Computed values

## T′-Pr2CuO4 [I4/mmm]
r²SCAN results
remark: 4f moments left out
largest atomic moment: 0.48 μB
magnetisation: 0.00 T
lead of parallel spins over the best other order: -44 meV per magnetic atom
measured: ordered moment 0.45 μB (single crystal, for Cu, 20 K, single-crystal neutron diffraction)

## UNa2P2 [P-3m1, no. 164]
r²SCAN results
remark: the magnetic order is undecided
largest atomic moment: 2.06 μB
magnetisation: 0.20 T
size of the spin polarisation at Fermi level: 100 %
lead of parallel spins over the best other order: 0.0 meV per magnetic atom

## manganese tungstate [I41md, no. 109]
r²SCAN+U results
largest atomic moment: 4.06 μB
magnetisation: 0.00 T
lead of parallel spins over the best other order: -11.7 meV per magnetic atom
measured: MnWO4 (P2/c): ordered moment 4.6 μB (for Mn, at a low temperature, by neutron powder diffraction, on a polycrystal)

## FeMnCs2Cl6 [P-3m1, no. 164]
r²SCAN+U+rVV10 results
largest atomic moment: 4.46 μB
magnetisation: 0.00 T
lead of parallel spins over the best other order: -1 meV per magnetic atom

## Rb3CrO7C2 [Cmmm, no. 65]
PBE+U results
largest atomic moment: 2.27 μB
magnetisation: 0.00 T
lead of parallel spins over the best other order: -122 meV per magnetic atom

## Ni2ZnO4 [P4122, no. 91]
r²SCAN+U results
largest atomic moment: 1.63 μB
magnetisation: 0.34 T
lead of parallel spins over the best other order: 4 meV per magnetic atom

## TiV2O6 [P42/mnm]
r²SCAN results
largest atomic moment: 0.82 μB
magnetisation: 0.26 T

## Pt2Eu [Fd-3m, no. 227]
r²SCAN results
largest atomic moment: 6.82 μB
magnetisation: 1.41 T
size of the spin polarisation at Fermi level: 37 %
lead of parallel spins over the best other order: 29 meV per magnetic atom
measured: ordered moment 7 μB (single crystal, for Eu, magnetization), net moment 2.33 μB/atom (by magnetisation measurements, on a single crystal)

## Cu2GdI5 [I4/m, no. 87]
r²SCAN results
largest atomic moment: 7.00 μB
magnetisation: 0.00 T
lead of parallel spins over the best other order: -2 meV per magnetic atom

## LiSr2NiO4 [I4/mmm]
r²SCAN+U results
largest atomic moment: 0.88 μB
magnetisation: 0.00 T
lead of parallel spins over the best other order: -2 meV per magnetic atom

## NiFe7N2 [Amm2, no. 38]
r²SCAN results
largest atomic moment: 2.82 μB
magnetisation: 2.18 T
size of the spin polarisation at Fermi level: 82 %
lead of parallel spins over the best other order: 79 meV per magnetic atom

## TcFe2MnO6 [R3, no. 146]
r²SCAN+U results
largest atomic moment: 4.03 μB
lead of parallel spins over the best other order: -233 meV per magnetic atom

## TiSrF4 [I41/amd, no. 141]
r²SCAN+U results
largest atomic moment: 1.52 μB
magnetisation: 0.28 T
lead of parallel spins over the best other order: 1 meV per magnetic atom

## quaternary Heusler AlCrVZr
r²SCAN+rVV10 results
largest atomic moment: 3.30 μB
magnetisation: 0.00 T
lead of parallel spins over the best other order: -646 meV per magnetic atom

## tetragonal cobalt(II) selenide
r²SCAN+rVV10 results
largest atomic moment: 1.59 μB
magnetisation: 0.00 T
size of the spin polarisation at Fermi level: 0.0 %
lead of parallel spins over the best other order: -54 meV per magnetic atom

## BaFeCu5As2 [Pmm2]
r²SCAN+rVV10 results
largest atomic moment: 2.87 μB
magnetisation: 0.00 T
size of the spin polarisation at Fermi level: 0.0 %
lead of parallel spins over the best other order: -60 meV per magnetic atom

## SrCoRh2O6 [P312]
r²SCAN+U results
remark: the magnetic order is undecided
largest atomic moment: 0.35 μB
magnetisation: 0.00 T
size of the spin polarisation at Fermi level: 0.0 %
lead of parallel spins over the best other order: -1 meV per magnetic atom

## lithium iron(III) oxide [P4/mmm, no. 123]
r²SCAN+U results
largest atomic moment: 3.85 μB
magnetisation: 0.00 T
lead of parallel spins over the best other order: -252.2 meV per magnetic atom
measured: LiFeO2 (tetragonal, I41/amd): ordered moment 4.5 μB (for Fe, 77 K)

## Cu2PbBaO4 [I4mm, no. 107]
HSE results
largest atomic moment: 0.66 μB
magnetisation: 0.00 T

## Hg8PdMn [Pm, no. 6]
r²SCAN results
largest atomic moment: 4.17 μB
magnetisation: 0.00 T
size of the spin polarisation at Fermi level: 0.0 %
lead of parallel spins over the best other order: -52 meV per magnetic atom

## rhombohedral V4GaSe8
GGA-PBE results
largest atomic moment: 1.42 μB
magnetisation: 0.04 T
measured: saturation moment per atom 0.06462 μB (rhombohedral lacunar spinel, single crystal, in a saturating field, SQUID magnetometry)

## RuFeNbLu [F-43m, no. 216]
r²SCAN results
largest atomic moment: 1.78 μB
magnetisation: 0.00 T
size of the spin polarisation at Fermi level: 0.0 %
lead of parallel spins over the best other order: -71.6 meV per magnetic atom

## Al2EuSb2O7 [R32, no. 155]
r²SCAN results
largest atomic moment: 6.74 μB
magnetisation: 0.43 T
lead of parallel spins over the best other order: 0.0 meV per magnetic atom

## Ru7U4Sb6 [Im-3m, no. 229]
GGA-PBE results
largest atomic moment: 1.86 μB
magnetisation: 0.00 T
size of the spin polarisation at Fermi level: 0.0 %
lead of parallel spins over the best other order: -5 meV per magnetic atom

## MnI2·2H2O [I-4m2]
r²SCAN+rVV10 results
largest atomic moment: 4.05 μB
magnetisation: 0.00 T
lead of parallel spins over the best other order: -57 meV per magnetic atom

## FeCrBr4 [P21/c]
r²SCAN+U+rVV10 results
largest atomic moment: 3.61 μB
magnetisation: 0.00 T
lead of parallel spins over the best other order: -7.8 meV per magnetic atom

## VScAg2S4 [C2/m, no. 12]
r²SCAN results
largest atomic moment: 1.72 μB
magnetisation: 0.00 T
lead of parallel spins over the best other order: -6 meV per magnetic atom

## NiFeO5P [C2/c, no. 15]
HSE results
largest atomic moment: 4.02 μB
magnetisation: 0.00 T
lead of parallel spins over the best other order: -59 meV per magnetic atom

## alpha-sodium manganese dioxide
GGA-PBE results
largest atomic moment: 3.06 μB
magnetisation: 0.00 T
lead of parallel spins over the best other order: -116 meV per magnetic atom
measured: ordered moment 2.92 μB (for Mn, neutron powder diffraction)

## Ga4FeMo [F222, no. 22]
r²SCAN results
largest atomic moment: 2.52 μB
magnetisation: 0.27 T
size of the spin polarisation at Fermi level: 99 %
lead of parallel spins over the best other order: 103 meV per magnetic atom

## Fe2BaSi2O8 [P31m, no. 157]
r²SCAN+U results
largest atomic moment: 3.69 μB
magnetisation: 0.00 T
lead of parallel spins over the best other order: -261 meV per magnetic atom

## Rh3VSm2Si4 [C222, no. 21]
r²SCAN results
remark: 4f moments left out
largest atomic moment: 1.72 μB
magnetisation: 0.00 T
size of the spin polarisation at Fermi level: 0.0 %
lead of parallel spins over the best other order: -15 meV per magnetic atom